Within DFT-r2SCAN, C2 Nb1 Zr1 (P4/mmm, #123) is found to have a unscreened plasma energy of free electrons of 6.03 eV, a least unscreened plasma energy over polarisations of 5.83 eV, a lowest plasmon of 16.94 eV, a sunlight absorbed by an opaque piece of 48 %, a daylight through a 10 nm film of 43 % and a width of hyperbolic range of 0.00 eV. Within DFT-r2SCAN, Au6 Ba1 Sn4 (P-6, #174) is found to have a nearest neighbours (Au–Sn) of 2.68 Å and a nearest neighbours (Ba–Au) of 3.53 Å. Mn1 N2 Sc1 (C2/m, #12) was studied in DFT-r2SCAN, where its Curie Weiss temperature equals -437 K, its fastest magnon speed equals 24 km/s and its slowest magnon speed equals 6.6 km/s. Within a constant relaxation time in r2SCAN with spin-orbit coupling, Al4 Co1 La1 (Pmma, #51) (temperature: 300) is found to have a Seebeck coefficient without doping at 300 K of -5 μV/K. O10 Sn3 Ti2 (P-42_1m, #113) was studied in DFT-HSE06, where its calculated least direct gap equals 3.46 eV, its density equals 5.98 g/cm³ and its energy above competing phases equals 31 meV/atom. Al3 Nb1 O6 (P1, #1) was studied in DFT-r2SCAN, where its energy of formation equals -3.03 eV per atom. Within DFT-PBEsol, Ca3 Mn1 Ni1 O6 (R-3c, #167) (-3.6% biaxial strain in the (11-20) plane) (remark: not the ground state) is found to have a largest spin moment on one atom of 2.530 μB, an energy relative to the unstrained cell of 28.02 meV/atom and a mean in-plane stress, positive in tension of -11.42 GPa. Measurements on unstrained Ca3 Mn1 Ni1 O6 (R-3c) find an ordered moment of 2.2 μB (for Mn, neutron powder diffraction). CaMoO4 (I41/amd) was studied in DFT-r2SCAN, where its hole mass (in the ab plane) equals 5.6 m_e and its hole mass (along c) equals 6.9 m_e. Within DFT-r2SCAN, Cr3 Mn1 Ta2 (R-3m, #166) is found to have a nearest neighbours (Cr–Cr) of 2.41 Å, a nearest neighbours (Cr–Mn) of 2.47 Å and a nearest neighbours (Ta–Mn) of 2.83 Å. Al_i in Al4 Ba1 O7 (Pnma, #62) was studied in DFT-HSE06 (remark: further charges may be stable), where its transition level above valence band (+3/+2) equals 3.80 eV, its transition level below conduction band (+3/+2) equals 2.23 eV, its transition level above valence band (+2/+1) equals 4.22 eV, its transition level below conduction band (+2/+1) equals 1.81 eV, its transition level above valence band (+1/0) equals 6.00 eV and its transition level below conduction band (+1/0) equals 0.04 eV. Cd2 Mg1 Te3 (Cc, #9) was studied in DD-RSH-CAM with spin-orbit coupling, where its calculated band gap equals 2.34 eV. the Fm-3m LiH(100)/Cmce Ba2PdF6(100) interface was studied in r2SCAN+rVV10, where its work of separation equals 0.46 J/m², its shortest distance across equals 1.86 Å and its interface dipole equals -0.29 eV.